PBEsol+DMFT run on tetragonal NiTeO (P4/nmm, tetragonal) finished: electronic specific heat coefficient = 7.029 mJ/(mol K²)
PBEsol+DMFT run on Ti2Rh2Co2ZnAl (Imma) finished: electronic specific heat coefficient = 14.408 mJ/(mol K²)
PBEsol+DMFT run on HfZrCo2Pt2Zn2 (P-4m2), on the lattice of HfZrCo2Ni2Zn2 finished: electronic specific heat coefficient = 21.592 mJ/(mol K²)
PBEsol+DMFT run on hexagonal NbB2 finished: electronic specific heat coefficient = 2.715 mJ/(mol K²) [lab value: Sommerfeld coefficient = 2.22 mJ/(mol K²) (roughly, below 10 K, by relaxation calorimetry, on a polycrystal)]
PBEsol+DMFT run on Hf3TiP4, (11-20) film, about 7 Å thick finished: electronic specific heat coefficient = 12.336 mJ/(mol K²)
PBEsol+DMFT run on Fe3Si (Pm-3n) finished: electronic specific heat coefficient = 68.32 mJ/(mol K²)
PBEsol+DMFT run on tetragonal NbCo2Al3 (P4/mmm, tetragonal), (110) surface plane, 4.0 Å thick finished: electronic specific heat coefficient = 13.560 mJ/(mol K²)
PBEsol+DMFT run on Ni2ZnSn4 (C2/m) finished: electronic specific heat coefficient = 6.671 mJ/(mol K²)
PBEsol+DMFT run on cubic Nb3CuN (Pm-3m, cubic) finished: electronic specific heat coefficient = 12.620 mJ/(mol K²)
PBEsol+DMFT run on tetragonal Nb3Cu5 (P4/mmm, tetragonal) finished: electronic specific heat coefficient = 16.992 mJ/(mol K²)
PBEsol+DMFT run on rhombohedral TiNi4 (R-3m, rhombohedral) finished: electronic specific heat coefficient = 52.85 mJ/(mol K²)
PBEsol+DMFT run on orthorhombic YNi2B2 (Fddd, orthorhombic), ε_[001] = -2%, uniaxial finished: electronic specific heat coefficient = 5.865 mJ/(mol K²)